Compound & Symmetry & System & Functional & Remark & Result & observed \\
\hline
CrMnNi$_2$ & I4/mmm, tetragonal & - & DFT (r2SCAN) & - & atomic volume 11.7 A^3/atom & - \\
EuAl$_2$Cl$_8$ & P2/c, monoclinic & - & r2SCAN+rVV10 & - & average phonon frequency of the Eu atoms 78 cm^-1; average phonon frequency of the Al atoms 366 cm^-1; average phonon frequency of the Cl atoms 173 cm^-1 & - \\
Rb$_2$Th(AsO$_4$)$_2$ & P2$_1$/c, monoclinic & - & DFT (r2SCAN) & - & m* of holes at 6° from the c-axis 16 mₑ; m$_h$* (∥ b) 24 mₑ; hole mass 6° off the bc-plane normal 34 mₑ & - \\
ordered Ga$_{0.625}$Al$_{0.375}$Sb & Cmm2, orthorhombic & Sb-site As (As$_{\mathrm{Sb}}$) (next to 3 Al and 1 Ga), 1 in 16 & vdW-DF-C09 & - & theoretical width of the largest electronic gap close to E$_F$ 0.397 eV; theoretical energy gap between occupied and unoccupied states 0.397 eV & - \\
Ba$_4$Zn$_3$Si & Pmm2, orthorhombic & - & DFT (r2SCAN) & - & magnetic moment 0.11 μB per atom & - \\
MgHf$_2$O$_5$ & Cmcm, orthorhombic & antisite Hf on the Mg sublattice (Hf$_{\mathrm{Mg}}$) & hybrid DFT (HSE06) & further charges may be stable & ε(2+/0) − E$_v$ 5.56 eV; E$_c$ − ε(2+/0) 0.89 eV; ε(0/-) − E$_v$ 5.57 eV; E$_c$ − ε(0/-) 0.88 eV; ε(-/2-) − E$_v$ 5.70 eV; E$_c$ − ε(-/2-) 0.76 eV & - \\
La6AuGe2 & Immm & - & DFT (r2SCAN) & - & Bader volume averaged over La sites 29.9 Å³; Bader volume averaged over Au sites 39.8 Å³; Bader volume averaged over Ge sites 30.2 Å³ & - \\
CaYRhGa & Amm2 & - & DFT (r2SCAN) & - & L* (CIELAB colour) 80; CIELAB a* 0.00; CIELAB b* (+ yellow, − blue) 7; C* value in CIELAB color space 7 & - \\
ThTe$_2$I$_2$(110) slab & C2/m, monoclinic & I termination above Te & r2SCAN+rVV10 & - & out-of-plane displacement of outer iodine atoms (positive away from the slab centre) 0.09 angstrom & - \\
Sn$_7$S$_5$SeTe & R3m, rhombohedral & - & DFT (r2SCAN) & - & minimum optical phonon frequency ω$_{min}$ at the Γ point (imaginary modes negative) -78.53 cm^-1 & - \\
HfGa & Pbcm & - & DFT (r2SCAN) & - & real permittivity ε′ at 633 nm 2.6; dielectric loss factor ε″ at 633 nm wavelength 21 & - \\
Ti$_4$O$_4$N & I4/m, tetragonal & - & DFT (r2SCAN) & - & magnetic moment 0.00 μB per atom & - \\
SrPuO$_4$ & C2/m, monoclinic & - & DFT (r2SCAN) & - & modulus of elasticity in shear 42.3 GPa; modulus of elasticity in tension 115 GPa; Poisson ratio 0.36; volumetric mass density 8.04 g/cc; bulk modulus of elasticity 133 GPa; universal elastic anisotropy index 4.7 & SrPuO4 (rhombohedral, R-3m): density = 7.72 g/cm³ \\
YTaGe & P4/nmm, tetragonal & - & DFT (r2SCAN) & - & density of states at the Fermi level with spin-orbit coupling 0.31 per eV per atom & - \\
CrWO$_4$ & Pc, monoclinic & - & r2SCAN+U & - & magnetic moment 0.67 μB per atom & - \\
KNa$_2$P$_3$O$_6$N$_3$H$_3$·2H$_2$O & P-1, triclinic & - & DFT (r2SCAN) & - & incompressibility 33 GPa & - \\
La$_2$Pd$_5$Zn$_4$ & Fmmm, orthorhombic & - & DFT (r2SCAN) & - & V$_{zz}$ at the La nucleus -6.94 ×10²¹ V/m²; (V$_{xx}$ − V$_{yy}$)/V$_{zz}$ at the La site 0.90; abs(C$_Q$) for La 34.6 MHz; La NQR frequency ν$_{NQR}$ (highest line) 6.76 MHz; V$_{zz}$ at the Zn nucleus -7.08 ×10²¹ V/m²; (V$_{xx}$ − V$_{yy}$)/V$_{zz}$ at the Zn site 0.18 & - \\
PdAg & Pmmn & - & DFT (r2SCAN) & - & V$_{zz}$ at the Pd nucleus 0.56 ×10²¹ V/m²; (V$_{xx}$ − V$_{yy}$)/V$_{zz}$ at the Pd site 0.88; abs(C$_Q$) for Pd 8.94 MHz; Pd NQR frequency ν$_{NQR}$ (highest line) 2.41 MHz; V$_{zz}$ at the Ag nucleus -1.21 ×10²¹ V/m²; (V$_{xx}$ − V$_{yy}$)/V$_{zz}$ at the Ag site 0.87 & - \\
ordered Ba$_{0.8}$Ca$_{0.2}$Se & I4/mmm, tetragonal & - & LMBJ & - & theoretical minimum direct band gap 2.834 eV & - \\
c-silicon & - & Zn–C complex (Zn$_{\mathrm{Si}}$–C$_{\mathrm{i}}$) & hybrid DFT (HSE06) & Zn_Si–C_i(+1) can rearrange into a lower defect; Zn_Si–C_i(+1) has rearranged away from the named sites; the host may rearrange around Zn_Si–C_i(+1); Zn_Si–C_i can rearrange into a lower defect & E$_b$ for (Zn$_{\mathrm{Si}}$–C$_{\mathrm{i}}$)$^{+}$ from Zn$_{\mathrm{Si}}^{0}$ + C$_{\mathrm{i}}^{+}$ (energy cost of separating the pair) 1.76 eV & - \\
Cs$_2$GeSe$_3$(001) slab & C2/m, monoclinic & a half-occupied layer of Se termination above CsGe, from the bulk band edges & r2SCAN+rVV10 & - & valence band maximum below the vacuum level 5.32 eV & - \\
alpha-manganese telluride(10-10) slab & - & Te termination above 2 Mn, from the bulk band edges & hybrid DFT (HSE06) & - & valence band maximum below the vacuum level 5.54 eV & MnTe (P63mc): surface ionisation energy = 5 eV (film, UPS work function plus XPS valence-band maximum) \\
CuSnF$_6$ & P-1, triclinic & at 300 K & DFT (r2SCAN) & - & frequency below which phonons contribute 50% of κ$_L$ 58 cm^-1; frequency below which phonons contribute 90% of κ$_L$ 199 cm^-1 & - \\
TiSn$_3$SSe$_7$ & P3m1, trigonal & - & r2SCAN+D3(BJ) & - & ΔH$_f$ -0.65 eV per atom & - \\